First-principles data

Task: estimate the r2SCAN + SOC result for electrons in SrMgSi (Pnma) (remark: The undoped crystal's own electrons and holes change the coefficient by 10 μV/K or more up to 10¹⁸ per cm³ at 300 K, up to 10¹⁹ at 600 K and up to 10²⁰ at 900 K, and the second set's often at heavier doping and lower temperature too. Those values hang on the gap, and on giving electrons and holes the same relaxation time. r2SCAN usually makes a gap too narrow. HSE06 gives these bands a gap of 0.35 eV).
Answer: highest power factor over relaxation time (300 K) 13 ×10¹⁰ W/(m K² s), highest power factor over relaxation time (600 K) 40 ×10¹⁰ W/(m K² s) and highest power factor over relaxation time (900 K) 67 ×10¹⁰ W/(m K² s)

Task: estimate the r2SCAN+DMFT at 600 K with a fixed double counting result for Ir₂MnTa (P4/mmm).
Answer: magnetic ions' share of the states at the poorer edge of the gap by DMFT, taken as 0 if there is no gap or a wide band sets it 0.00 %

Q: What does DFT (r2SCAN) give for Al₂SrS₄ (I422)?
A: The lowest optical phonon at the zone centre (negative if imaginary) is 63.29 cm⁻¹, the mean electronic relative permittivity is 4.230, the long-wavelength refractive index (mean over directions) is 2.057 and the birefringence (extraordinary less ordinary index) is 0.104.

Task: estimate the r2SCAN+rVV10 result for Rh₄AgTe₈ (F4̄3m).
Answer: states at the Fermi level per eV per atom of its element (Ag 4d) 0.15, states at the Fermi level per eV per atom of its element (Rh 4d) 0.43, states at the Fermi level per eV per atom of its element (Te 5s) 0.006 and states at the Fermi level per eV per atom of its element (Te 5p) 0.66

Task: estimate the MACE-MPA-0 (machine-learned potential) result for Sn₂ZnCdCs₄ (C2/m) (remark: doubtful: it relaxed to a cell whose proportions differ from the given one's by over 8%).
Answer: lowest optical phonon at the zone centre (negative if imaginary) 33.35 cm⁻¹

Q: What does DFT (PBEsol) give for Sr2CdBi2 (Cmc21)?
A: The density is 6.856 g/cm³, the mean distance to the nearest neighbour is 3.105 Å, the lattice constant a is 4.862 Å, the lattice constant b is 18.04 Å, the lattice constant c is 7.793 Å and the mean distance from the Cd site to its 4 nearest neighbours is 2.992 Å.

Q: What does r2SCAN+U give for PuAg₂CsBr₆ (P1̄)?
A: The sizes of spin moments (with spin-orbit coupling, Pu) is 4.65 μB and the net spin moment (with spin-orbit coupling) is 4.85 μB per formula unit.

Task: estimate the DFT-LDA result for IrCs₂Br₅ (P4/mmm).
Answer: net magnetic moment 0.00 μB/atom

Task: estimate the r2SCAN+rVV10 result for glassy HfTaGeOx (Hf:Ta:Ge = 41:37:22) (remark: a learned potential made the glass).
Answer: density 7.49 g/cm³

Task: estimate the r2SCAN, against HSE06's band edges result for Pd on Na's site in NaB3 (P4/mbm).
Answer: defect's donor level, below the conduction-band bottom 1.37 eV, defect's acceptor level, above the valence-band top 1.04 eV and defect's deepest level, from the nearer band edge 0.51 eV

Q: What does hybrid DFT (HSE06) give for T′-phase CuNd₂O₄ (lattice parameters and atomic positions from r2SCAN+U) (remark: on the structure from r²SCAN+U)?
A: The electronic permittivity is 4.72.

Task: estimate the r2SCAN+U shifted to the HSE06 gap result for Co(PO4)(OH) (P-1).
Answer: calculated onset above band gap 0.16 eV, onset of direct absorption at 10 per μm 2.33 eV, direct absorption at 589 nm 0.020 per μm and efficiency of an ideal solar cell 0.5 μm thick by direct absorption 17.3 %

Q: What does DFT (r2SCAN) give for GaMn₄Si₃ (R3)?
A: The density of states within about 0.2 eV of the Fermi level is 0.365 states/eV per atom, the spin polarisation near the Fermi level is -60.14 % and the largest spin moment on one atom is 2.547 μB.

Task: estimate the r2SCAN+U result for FeNbO3F (P21/m).
Answer: vibrational free energy (50 K) 63 meV/atom, vibrational free energy (100 K) 61 meV/atom, vibrational free energy (200 K) 51 meV/atom, vibrational free energy (298 K) 33 meV/atom, vibrational free energy (600 K) -60 meV/atom and vibrational free energy (1000 K) -239 meV/atom

Q: What does DFT (r2SCAN) give for the HfSb–a-ZrO₂ interface (remark: a learned potential made the glass; this method failed a lab check: effective work function on HfO₂)?
A: The effective work function is 3.71 eV.

Task: estimate the r2SCAN+rVV10 result for the hexagonal MnTe (101̄0) surface.
Answer: surface energy 0.61 J/m2

Task: estimate the r2SCAN+rVV10 result for CsCu2SnCl8 (P-1).
Answer: electron density of states mass 13 m_e, effective density of conduction states at 300 K 1.1e+21 per cm³, distance to the next conduction band of its spin 1.35 eV, hole mass 3.8 m_e, hole density of states mass 6.1 m_e and effective density of valence states at 300 K 3.8e+20 per cm³

Task: estimate the HSEsol result for Be₄Hg₂SeTe₅ (P3m1).
Answer: calculated smallest direct gap 0.701 eV

Task: estimate the r2SCAN+U result for Os₄Cd₃CuO₁₄ (C2) (remark: the magnetic order is undecided).
Answer: largest atomic moment 1.14 μB, magnetisation 0.04 T and size of the spin polarisation at Fermi level 49 %

Q: What does DFT (r2SCAN) give for the 99Ru nuclear gamma resonance (NGR) spectrum of Al₃RuHf₃Ge₂ (P6̄2m)?
A: The isomer shift against Ru metal (Ru) is -0.13 mm/s and the quadrupole coupling (Ru) is 0.02 mm/s.

Task: estimate the hybrid DFT (HSE06) result for CrCl₂F (Immm).
Answer: calculated band gap 3.73 eV

Task: estimate the DFT (r2SCAN) result for Ta₂MgN₃ (P6₃/mcm).
Answer: mean Bader charge (Mg) 1.73 e, mean Bader charge (Ta) 1.96 e and mean Bader charge (N) -1.89 e

Task: estimate the DFT (r2SCAN) result for Cr₂SrO₄ (Pmmn).
Answer: volume 12.5 Å³/atom
Measurements on it find a volume of 12.51 Å³/atom (diffraction).

Q: What does DFT-LDA give for Ni substituting for Zn (Ni(Zn)) in AlZn₂Te₄ (P4̄2m) (1 in every 8 substituted)?
A: The density of states within about 0.4 eV of the Fermi level is 0.506 states/eV per atom.